crystal & symmetry & case & functional & remark & result & experiment \\
\hline
Ce$_{3}$Cu$_{4}$Ge$_{4}$ & Immm & - & r²SCAN & - & energy above the hull (EAH) 24 meV atom⁻¹; E$_{coh}$ per atom 4.52 eV per atom; electronic DOS g(E$_{F}$) 0.65 per eV per atom; bare Sommerfeld coefficient 16.8 mJ/(mol K²); ρ 7.72 g/cc & - \\
Pd$_{3}$NiSe$_{8}$ & C2/m & ultrathin sheet, 2-layer stack & PBEsol+DMFT & doubtful: the k-mesh, or the interpolation on it, may be too coarse & γ 15.41 mJ/(mol K²) & - \\
YSc5Mg4 & P4/mmm & - & r²SCAN & - & energy above the hull (EAH) 34 meV atom⁻¹; E$_{coh}$ per atom 3.13 eV per atom; electronic DOS g(E$_{F}$) 0.96 per eV per atom; bare Sommerfeld coefficient 22.7 mJ/(mol K²); ρ 2.78 g/cc & - \\
L12 Ni$_{3}$Sn & Pm$\bar{3}$m & - & r²SCAN, quasi-harmonic to first order, at constant pressure, with the electrons' part, if any & - & constant-pressure heat capacity C$_{p}$ at 300 K computed with the r2SCAN functional 97.2 J/(mol K) & Ni3Sn (β): heat capacity 99.6 J/(mol K) (298.15 K) \\
ZrVS$_{4}$ & C2/m & - & r²SCAN+rVV10 & - & energy above the hull (EAH) 114 meV atom⁻¹; E$_{coh}$ per atom 5.21 eV per atom; electronic DOS g(E$_{F}$) 0.29 per eV per atom; bare Sommerfeld coefficient 4.08 mJ/(mol K²); ρ 3.68 g/cc & - \\
HfZn & Pm$\bar{3}$m & - & r²SCAN, harmonic & - & high-to-low edge ratio of the lowest-lying vibrational band gap at the r2SCAN level (1 if no gap opens) 1; r2SCAN zero-point vibrational energy 24.9 meV atom⁻¹; r²SCAN-calculated S$_{vib}$ at 298 K 77.0 J/(mol K) & - \\
pyroxene CaMnGe$_{2}$O$_{6}$ & - & - & r²SCAN+U & - & molar heat capacity at constant volume at 50 K 26 J/(mol K); molar heat capacity at constant volume at 100 K 81 J/(mol K); molar heat capacity at constant volume at 200 K 152 J/(mol K); molar heat capacity at constant volume at 298 K 188 J/(mol K); molar heat capacity at constant volume at 600 K 229 J/(mol K); molar heat capacity at constant volume at 1000 K 242 J/(mol K) & - \\
HfZr2N3 & P-3m1 & - & r²SCAN & - & energy above the hull (EAH) 40 meV atom⁻¹; E$_{coh}$ per atom 7.28 eV per atom; electronic DOS g(E$_{F}$) 0.32 per eV per atom; bare Sommerfeld coefficient 4.50 mJ/(mol K²); ρ 9.36 g/cc; formation energy with SOC -1.923 eV per atom & - \\
CuAu-ordered copper indium selenide (CuInSe2) & - & - & r²SCAN & - & direction-averaged CLTE at 300 K 8.201 ×10⁻⁶ K⁻¹; Grüneisen constant γ at 300 K 0.956; C$_{P}$(T = 300 K) 96.32 J/(mol K); entropy at 298.15 K 158.76 J/(mol K) & CuInSe2 (I-42d): standard entropy 158.2 J/(mol K) (298.15 K, adiabatic calorimetry); CuInSe2 (chalcopyrite, I-42d): linear thermal expansion coefficient 8.11 10⁻⁶/K \\
Zr3TiSb2 & Immm & - & r²SCAN & - & energy above the hull (EAH) 0.0 meV atom⁻¹; E$_{coh}$ per atom 5.22 eV per atom; electronic DOS g(E$_{F}$) 0.35 per eV per atom; bare Sommerfeld coefficient 4.98 mJ/(mol K²); ρ 7.20 g/cc; formation energy with SOC -0.749 eV per atom & - \\
perovskite SrVO$_{3}$ & - & - & PBEsol, harmonic, at constant volume & - & constant-volume heat capacity at 298 K (PBEsol, harmonic approximation) 98.0 J/(mol K) & - \\
CrAl$_{3}$ & Pm$\bar{3}$m & - & r²SCAN & - & energy above the hull (EAH) 35 meV atom⁻¹; E$_{coh}$ per atom 3.73 eV per atom; electronic DOS g(E$_{F}$) 0.31 per eV per atom; bare Sommerfeld coefficient 2.92 mJ/(mol K²); ρ 3.74 g/cc & - \\
Ti4CoCu3 & P4mm & - & PBEsol+DMFT & - & γ 19.488 mJ/(mol K²) & - \\
NbCuZn & P2$_{1}$/m & - & r²SCAN & - & energy above the hull (EAH) 108 meV atom⁻¹; E$_{coh}$ per atom 3.95 eV per atom; electronic DOS g(E$_{F}$) 0.52 per eV per atom; bare Sommerfeld coefficient 3.66 mJ/(mol K²); ρ 8.48 g/cc & - \\
non-crystalline Ta$_{2}$O$_{5}$–Bi$_{2}$O$_{3}$–GeO$_{2}$ (47.6 mol% Ta$_{2}$O$_{5}$, 42.9 mol% Bi$_{2}$O$_{3}$, 9.5 mol% GeO$_{2}$) & - & - & r²SCAN+rVV10 & a learned potential made the glass & vibrational entropy at 300 K 2.90 k_B per atom; zero-point energy 63.0 meV atom⁻¹ & - \\
LaPtRhGe$_{2}$ & P4/nmm & (100) slab, 4.3 Å thick film & PBEsol+DMFT & - & γ 11.810 mJ/(mol K²) & - \\
DyAlO$_{3}$ (dysprosium orthoaluminate) & Pnma & - & harmonic phonons in HSE06 (as a correction to r²SCAN's) & - & phonon entropy at 298 K calculated with the HSE06 hybrid functional 82.5 J/(mol K); HSE06 harmonic constant-volume heat capacity C$_{V}$ at 298 K 90.0 J/(mol K); HSE06 ratio of the top to the bottom of the first phonon gap (1 if gapless) 1.17; HSE06 hybrid-functional frequency of the top Gamma-point mode excluding the LO shift 743 cm⁻¹; HSE06 imaginary soft-mode frequency (most negative value, 0 if none) 0 cm⁻¹; HSE06 frequency of the softest zone-centre optic mode (negative when imaginary) 100 cm⁻¹ & - \\
Rb$_{3}$LiTl$_{2}$F$_{9}$ & P$\bar{3}$m1 & - & r²SCAN & - & energy above the hull (EAH) 68 meV atom⁻¹; E$_{coh}$ per atom 3.60 eV per atom; electronic DOS g(E$_{F}$) 0.11 per eV per atom; bare Sommerfeld coefficient 3.8 mJ/(mol K²); ρ 5.56 g/cc; formation energy with SOC -2.521 eV per atom & - \\
Nb$_{2}$FeGe$_{2}$ & C2/m & - & r²SCAN & - & energy above the hull (EAH) 132 meV atom⁻¹; E$_{coh}$ per atom 5.33 eV per atom; electronic DOS g(E$_{F}$) 0.42 per eV per atom; bare Sommerfeld coefficient 4.95 mJ/(mol K²); ρ 8.33 g/cc & - \\
Sc2Fe3Co & R-3m & - & r²SCAN & - & energy above the hull (EAH) 0.0 meV atom⁻¹; E$_{coh}$ per atom 4.71 eV per atom; electronic DOS g(E$_{F}$) 0.32 per eV per atom; bare Sommerfeld coefficient 4.44 mJ/(mol K²); ρ 6.05 g/cc & - \\
Ag$_{3}$CuTeS & P2$_{1}$ & - & a learned potential, quasi-harmonic to first order, at constant pressure, on a structure that the potential relaxed and DFT didn't & - & constant-pressure heat capacity at 300 K from a machine-learning potential 150.0 J/(mol K) & - \\
NiCo$_{2}$S$_{6}$ & Pbca & double counting: fixed, bands: r2scan, kelvin: 600 & r²SCAN+DMFT at 600 K with a fixed double counting & - & minimum of the magnetic-ion character at the VBM and at the CBM (DMFT, 0 if gapless or if the gap is set by a wide band) 0.00 %; electronic heat capacity coefficient by DMFT 36 mJ/(mol K²) & - \\
TiTa2Si2 & P4/mbm & - & PBEsol+DMFT & - & γ 3.005 mJ/(mol K²) & - \\
SmCo9Si4 & I4/mcm & - & r²SCAN & - & energy above the hull (EAH) 0.0 meV atom⁻¹; electronic DOS g(E$_{F}$) 0.35 per eV per atom; bare Sommerfeld coefficient 11.6 mJ/(mol K²); ρ 7.74 g/cc; net non-4f magnetic moment 10.09 μB per formula unit & density 7.553 g/cm³ (Ce2Ni17Si9 type, powder, X-ray density, X-ray Rietveld refinement) \\